{"compound": "La2SnSb", "space_group": "Cmcm", "method": "r2SCAN+rVV10", "calculated bandgap energy [eV]": 0.0}
{"compound": "monoclinic LiScI₄ (lithium scandium iodide)", "space_group": "P2/m", "method": "rVV10", "lowest zone-center optical phonon frequency (negative if imaginary) [1/cm]": 49.02}
{"compound": "orthorhombic HgGeSe", "space_group": "Pmn2₁", "method": "r2SCAN+SOC", "remark": "The undoped crystal's own electrons and holes change the coefficient by 10 μV/K or more up to 10¹⁹ per cm³ at 600 K and up to 10²⁰ at 900 K, and the second set's often at heavier doping and lower temperature too. Those values, of which some even have their sign reversed, hang on the gap, and on giving electrons and holes the same relaxation time. r2SCAN usually makes a gap too narrow. HSE06 gives these bands a gap of 0.45 eV", "σcc/τ at zero doping and T = 300 K [×10¹⁸ per Ω m s]": 0.0020, "σcc/τ at zero doping and T = 600 K [×10¹⁸ per Ω m s]": 0.21, "σcc/τ at zero doping and T = 900 K [×10¹⁸ per Ω m s]": 1.2}
{"compound": "orthorhombic La-Ag-Ga compound La₆Ag₅Ga", "space_group": "Immm", "method": "DFT-r2SCAN", "bare intraband plasma frequency ħω_p [eV]": 3.04, "minimum principal-axis bare plasma energy ħω_p,min [eV]": 2.84, "first (lowest) plasmon energy [eV]": 11.11, "−ε1/ε2 at 633 nm": 0.37, "solar absorptivity of the opaque material [%]": 41, "VLT (10 nm film) [%]": 34}
{"compound": "tetragonal Ca₂Pd₃CuSb₄ (calcium palladium copper antimonide)", "space_group": "P4̄m2", "method": "DFT-r2SCAN", "bare intraband plasma frequency ħω_p [eV]": 4.06, "minimum principal-axis bare plasma energy ħω_p,min [eV]": 3.54, "first (lowest) plasmon energy [eV]": 2.19, "width of the transparency window above the plasmon [eV]": 0.00, "−ε1/ε2 at 633 nm": 0.55, "solar absorptivity of the opaque material [%]": 42}
{"compound": "orthorhombic Ca-Ni-Sn compound Ca₆Ni₂Sn", "space_group": "Immm", "method": "DFT-r2SCAN", "average Bader charge of Ca [e]": 1.18, "average Bader charge of Ni [e]": -1.79, "average Bader charge of Sn [e]": -2.51}
{"compound": "monoclinic Ti-Pd-Sn compound TiPd₈Sn₂", "space_group": "C2/m", "method": "DFT-r2SCAN", "ρλ figure of merit along the worst transport axis [×10⁻¹⁶ Ω m²]": 28.5}
{"compound": "cubic Nb-Mn-Ru-Al compound NbMnRuAl", "space_group": "F4̄3m", "method": "DFT-r2SCAN", "K0 [GPa]": 162}
{"compound": "orthorhombic Fe-Ga compound Fe₁₃Ga₃", "space_group": "Amm2", "method": "DFT-r2SCAN", "shear modulus G [GPa]": 63, "Young's modulus E [GPa]": 166}
{"compound": "hexagonal V₄GaSiN₂", "space_group": "P6̄m2", "method": "DFT-r2SCAN", "DOS within ~0.2 eV of EF [states/eV per atom]": 0.815}
{"compound": "cubic Na-Fe-Pd compound NaFePd₆", "space_group": "Fm3̄m", "method": "DFT-r2SCAN", "total magnetic moment per atom [μB/atom]": 0.6}
{"compound": "La8AuSn2", "space_group": "C2/m", "method": "DFT-r2SCAN", "remark": "metallic, and in good metals electrons carry most of the heat", "ratio of bulk modulus to shear modulus": 2.89, "longitudinal sound velocity vL [km/s]": 2.80, "shear sound velocity [km/s]": 1.36, "mean sound speed [km/s]": 1.53, "θD [K]": 142, "κL,min [W/m-K]": 0.30}
{"compound": "hexagonal Y-Cu-Al compound YCu₂Al₃", "space_group": "P6/mmm", "method": "DFT-PBEsol", "DOS within ~0.2 eV of EF [states/eV per atom]": 0.262}
{"compound": "monoclinic Al₄(P₂S₆)₃", "space_group": "C2", "system": "n-type carriers", "method": "r2SCAN+SOC", "max. power factor/τ (T = 300 K) [×10¹⁰ W/(m K² s)]": 12, "max. power factor/τ (T = 600 K) [×10¹⁰ W/(m K² s)]": 29, "max. power factor/τ (T = 900 K) [×10¹⁰ W/(m K² s)]": 42}
{"compound": "post-perovskite MgGeO3", "space_group": "Cmcm", "method": "N12-SX", "calculated largest eigenvalue gap in the neighborhood of the Fermi level [eV]": 5.169, "calculated gap between the highest occupied and lowest unoccupied levels [eV]": 5.169, "expt.": "MgGeO3 (Pbca): optical gap 5.68 eV (polycrystal, 295 K, diffuse reflectance)"}
{"compound": "orthorhombic Ba-Mg-Bi compound BaMg₂Bi₂", "space_group": "Fddd", "method": "DFT-HSE06", "calculated bandgap energy [eV]": 0.8}
{"compound": "orthorhombic LaY₃B₂₄ (lanthanum yttrium boride)", "space_group": "Cmmm", "method": "DFT-r2SCAN", "ρλ figure of merit along the worst transport axis [×10⁻¹⁶ Ω m²]": 21.6}
{"compound": "trigonal dicobalt nitride", "space_group": "P3̄1m", "method": "DFT-HSE06", "calculated bandgap energy [eV]": 0.0}
{"compound": "orthorhombic Sc₂FeB₆ (scandium iron boride)", "space_group": "Pbam", "method": "DFT-r2SCAN", "interband contribution to ε2 at 3 eV": 16, "interband contribution to ε2 at 5 eV": 8.2}
{"compound": "hexagonal Mn-Fe compound MnFe", "space_group": "P6mm", "method": "MACE-MPA-0 (machine-learned potential)", "average volume per atom [Å3/atom]": 11}
{"compound": "amorphous Na2Si2O5", "system": "Sb on Si's site, mean over sites", "method": "DFT-HSE06", "remark": "this method missed its lab check; a learned potential made the glass; HSE06 spreads holes too much in silica; often inside a band", "vertical defect level above Ev, charge state 0 to +1 [eV]": 0.13, "vertical charge transition level below the CBM, charge 0 to +1 [eV]": 5.08}
{"compound": "tetragonal Cr-Al compound CrAl", "space_group": "P4/nmm", "method": "DFT-r2SCAN", "optical dielectric constant (real part, 633 nm)": 11, "imaginary dielectric function ε2(633 nm)": 25}
{"compound": "GaAs/AlP₁₋ₓSbₓ (x = 0.3125) heterostructure, (110) orientation, at the in-plane lattice constant of GaAs", "method": "HSE06+SOC", "CBO (second layer relative to the first layer) [eV]": -0.090, "VBO (first layer relative to the second layer) [eV]": 0.192, "calculated bandgap of the first layer [eV]": 1.304, "calculated bandgap of the second layer [eV]": 1.407}
{"compound": "NaLaCoWO6", "space_group": "P21", "method": "r2SCAN+U", "average spin moment per Co atom including induced moments [Bohr magnetons]": 3}